DFT results

Compound, Symmetry, Case, Functional, Remark, E_form [eV atom⁻¹], lab value
BaCaMgTe3, Cmcm, -, PET-OMat-S (machine-learned potential), -, -1.4, -
Sb2B3N3P2, R3m, -, r2SCAN+rVV10, -, 0.1, -
La2PdPtGa2N2, P2_1/m, superlattice with a 2 + 2 repeat, r2SCAN meta-GGA, -, -1.1, -
PbTiSnO6, P4_2nm, -, r2SCAN+rVV10, -, -2.1, -
Ca3V2O8, C2/m, -, r2SCAN meta-GGA, -, -3.1, "Ca3V2O8 (R3c): formation enthalpy -3782.5 kJ/mol, or -3.0156 eV/atom (298 K)"
Ca2IrO4, Cmmm, -, DFT (PBEsol), -, -2.1, -
Cd4HgS4Se, Imm2, -, r2SCAN+SOC, doubtful: it includes the strain energy of another functional's geometry, -0.7, -
GeSe (germanium(II) selenide), Pnnm, -, r2SCAN+D4, -, -0.2, GeSe (Pnma): formation enthalpy -50.3 kJ/mol (298.15 K)
Ac6CrSi2S14, P1, -, r2SCAN+rVV10, -, -2.0, -
Rb2BaZn2O4, C2/m, -, r2SCAN meta-GGA, -, -1.8, -
Y2MnIr3Ge4, P-4m2, -, r2SCAN meta-GGA, -, -0.8, -
Au3In3Sb, R-3, -, r2SCAN meta-GGA, -, -0.1, -
Li2SeO4 (lithium selenate), R-3, -, r2SCAN meta-GGA, -, -1.6, "formation enthalpy -1127.7 kJ/mol, or -1.6697 eV/atom (single crystal, 298.15 K, solution calorimetry)"
IrPt12Ga3, P4/mmm, -, BEEF-vdW, doubtful: it includes the strain energy of another functional's geometry, -0.2, -
Sc5Pt3, P6_3/mcm, -, r2SCAN meta-GGA, -, -1.1, -
Mn13O16(PO4)2, F222, -, r2SCAN+U, -, -2.1, -
Ti4MoGa3, I4/mmm, -, r2SCAN meta-GGA, -, -0.5, -
Zn2NiF6, C2/m, -, r2SCAN+U, -, -2.4, -
InxAl1−xAs (x = 0.378), F-43m, substitutionally disordered alloy, r2SCAN+rVV10, -, -0.5, -
BaPt3GaSi, Cmcm, -, r2SCAN meta-GGA, -, -0.9, -
TiGe, P213, -, DFT-LDA, -, -0.5, -
C14 ZrAl2, P63/mmc, -, r2SCAN meta-GGA, -, -0.6, "formation enthalpy -168.9 kJ/mol (C14 Laves, MgZn2 type (hP12), 298 K, solution calorimetry in liquid Al)"
PtAuF6, P-1, -, r2SCAN meta-GGA, -, -1.3, -
MnTiN2, I4_1/amd, -, r2SCAN meta-GGA, -, -1.2, -
Ti3Sb, Cmme, -, r2SCAN meta-GGA, -, -0.4, -
Pr2Pt2O7 pyrochlore, -, -, r2SCAN+rVV10, -, -2.1, -
ScO (scandium(II) oxide), P6_3/mmc, -, DFT (PBEsol), -, -3.1, -
NiAs-type manganese monoselenide, -, -, HSE06 hybrid DFT, -, -1.0, MnSe (Fm-3m): formation enthalpy -178 kJ/mol
Cs6TlGaSb4, I222, -, r2SCAN meta-GGA, -, -0.5, -
Bi3BS6, Cmc2_1, -, r2SCAN meta-GGA, -, -0.4, -
B2 ScRh, -, -, r2SCAN meta-GGA, -, -1.1, formation enthalpy -189 kJ/mol
In3Al2Sb3P2, C2/m, -, r2SCAN meta-GGA, doubtful: it includes the strain energy of another functional's geometry, -0.1, -